Simulation summary

Task: estimate the r²SCAN result for CuAu-type MgIn.
Answer: first-neighbor distance r(Mg–In) 3.16 Å

Task: estimate the r2SCAN+rVV10 result for RbMo2O2F9 in P2/c.
Answer: effective mass m_n* for electrons 3° away from the a axis 11 m_e

Q: What does r2SCAN with HSE06 band edges give for Mg replacing Ga (Mg_Ga) in AgGaSiS4 in I-4 (in the growth limit that most favours this defect) (remark: further charges may be stable)?
A: The formation energy (E_F = E_g/2) is 0.10 eV.

Task: estimate the r²SCAN result for intermetallic Mg5PdPb in P4/mmm.
Answer: plasma frequency 4.96 eV, v_F,rms 9.02 ×10⁵ m/s, ρ_0λ product 18.9 ×10⁻¹⁶ Ω m², minimum plasma energy ħω_p 4.65 eV, Drude plasma energy (maximum over directions) 5.11 eV and ρλ along the most favorable axis 17.7 ×10⁻¹⁶ Ω m²

Q: What does r2SCAN+rVV10 with HSE06 band edges give for F on S's site in PdGeS3 in C2/m (site 4i at 0.13 0 0.97)?
A: The E_ZPL (hole capture, initial charge 0) is 1.41 eV, the relaxation energy E_rel (hole capture, initial charge 0) is 0.70 eV, the ⟨ħω⟩ (h⁺ capture, initial q = 0) is 23 meV, the S (Huang–Rhys, lower bound) for h⁺ capture at q = 0 is 30.2, the classical NMP hole-capture barrier (initial charge state 0) is 0.18 eV and the peak emission energy E_em for hole capture at charge 0 (if radiative) is 0.71 eV.

Q: What does r²SCAN give for intermetallic YHf2Pt2 in I4/mmm?
A: The nearest-neighbour Pt–Pt distance is 2.61 Å, the first-neighbor distance r(Hf–Pt) is 2.67 Å and the first-neighbor distance r(Y–Pt) is 3.47 Å.

Q: What does r2SCAN+rVV10 give for TiH2Se2 in C2/m?
A: The interband part of Im ε(ω) at a photon energy of 3 eV is 3.3 and the interband part of Im ε(ω) at a photon energy of 5 eV is 6.2.

Task: estimate the r²SCAN result for intermetallic ZrPtAuZn in F-43m.
Answer: per-atom electron population of the occupied Zn(3d) states 10 and centre of gravity of the occupied Zn 3d states with respect to the Fermi energy -7.54 eV

Q: What does r²SCAN give for intermetallic SrPd6Ag6 in Immm?
A: The Bader partial charge averaged over Sr sites is 1.46 e, the Bader partial charge averaged over Pd sites is -0.28 e and the Bader partial charge averaged over Ag sites is 0.04 e.

Q: What does r²SCAN give for the (01-12) face of calcium zirconate in R-3 (O termination above O and Ca, from the bulk band edges)?
A: The surface ionization energy is 5.84 eV.

Task: estimate the r²SCAN result for Mg3CuAg4 in I4/mmm.
Answer: mean imaginary part of the interband dielectric function from 800 to 2500 nm 12

Q: What does r2SCAN+rVV10 give for C30H36Cl4Mn2N6 in P-1?
A: The electron density-of-states effective mass is 6.0 m_e, the N_c at 300 K is 3.7e+20 cm^-3, the spacing of the two lowest conduction bands in the spin channel of the CBM is 0.02 eV, the energy separation to the opposite-spin conduction band minimum is 0.08 eV, the hole effective mass is 40 m_e and the hole DOS effective mass is 9.4 m_e.

Q: What does r²SCAN give for trimanganese silicide in I4/mmm?
A: The interband part of Im ε(ω) at a photon energy of 3 eV is 19 and the interband part of Im ε(ω) at a photon energy of 5 eV is 9.5.

Task: estimate the r2SCAN with HSE06 band edges result for interstitial Mg in ceria (CeO2) in Fm-3m (in the growth that favours it most) (remark: further charges may be stable).
Answer: formation energy in the +2 charge state with the Fermi level at the valence band maximum -2.60 eV

Q: What does r²SCAN give for Ba4SeSTe2 in Pmm2?
A: The mean interatomic distance between sulfur and its 6 nearest neighbouring atoms is 3.314 Å.

Task: estimate the PBE result for Mg10Si3O14(OH)4 in Pnn2.
Answer: compression modulus 136 GPa
Measurements on Mg10Si3O14(OH)4 (superhydrous B, Pnnm) find a bulk modulus of 153.83 GPa (Hill average of single-crystal elastic constants).

Task: estimate the vdW-DF-C09 result for intermetallic TiMoCo6 in Pmm2.
Answer: density of states within about 0.4 eV of the Fermi energy 1.297 states/eV per atom, spin polarization ratio near the Fermi energy -3.92 % and maximum local spin moment 0.377 Bohr magnetons

Q: What does r2SCAN+U give for thallium nickelate in P21/c?
A: The electron effective mass is 0.76 m_e.

Q: What does r²SCAN give for intermetallic YNiAl4 in Cmcm?
A: The mean imaginary part of the interband dielectric function from 800 to 2500 nm is 37.

Task: estimate the r²SCAN result for palladium tin antimonide (Pd4SnSb) in C2/m.
Answer: first-neighbor distance r(Pd–Sb) 2.66 Å and first-neighbor distance r(Pd–Sn) 2.71 Å

Q: What does r2SCAN+rVV10 give for I41md niobium arsenide (001) on a Pa-3 platinum diphosphide (100) substrate?
A: The shortest interatomic distance across the interface is 2.44 Å.

Q: What does r2SCAN+rVV10 give for barium titanium selenide (Ba2TiSe4) in P21/m (absolute temperature 600 K)?
A: The 50% quantile of the κ_L-weighted phonon frequency distribution is 27 cm-1 and the 90% quantile of the κ_L-weighted phonon frequency distribution is 104 cm-1.

Task: estimate the PET-OMAD-S (machine-learned potential) result for intermetallic ScAg2Zn in P4mm.
Answer: lowest q = 0 optical phonon frequency ν_opt (minus sign if imaginary) 117.5 cm-1

Q: What does HSE06 give for the (010) face of barium vanadium nitride (BaVN2) in Cmce (Ba termination above N, from the bulk band edges)?
A: The surface ionization energy is 1.75 eV.

Q: What does HSE06 give for copper indium zirconium sulfide (CuInZrS3) in Cmcm?
A: The calculated E_g^dir is 1.15 eV and the calculated fundamental gap including spin–orbit effects is 1.14 eV.

Task: estimate the HSE06 + spin-orbit coupling result for GeP2Se6 in R3.
Answer: intrinsic thermopower at 600 K -577 μV K⁻¹ and intrinsic thermopower at 900 K -370 μV K⁻¹

Q: What does HSE06 give for calcium molybdate in Cmcm?
A: The calculated E_g (direct) is 5.241 eV.
In the lab, CaMoO4 (tetragonal scheelite, I41/a) shows a band gap of 3.79 eV (powder, UV-vis diffuse reflectance).

Task: estimate the r²SCAN result for Mg2Co5SnB2 in P4/mbm.
Answer: enthalpy of formation -0.11 eV/atom

Task: estimate the r²SCAN result for intermetallic VCo2Ni in P4/mmm.
Answer: d(log moment)/d(log volume) 3.23

Task: estimate the r2SCAN+rVV10 result for C30H24Cl6N4O8Zn2 in P-1.
Answer: B/G ratio 2.29, longitudinal sound velocity 3.40 km/s, transverse sound velocity 1.79 km/s, average speed of sound 2.00 km/s, Debye temperature 267 K and minimum lattice thermal conductivity κ_min 0.78 W/m·K

Q: What does r²SCAN give for TiNbZn4 in F-43m?
A: The volume is 14.7 Å3/atom.

Q: What does HSE06 give for niobium tungsten oxide (Nb2WO8) in P21/m?
A: The calculated E_g^dir is 4.08 eV.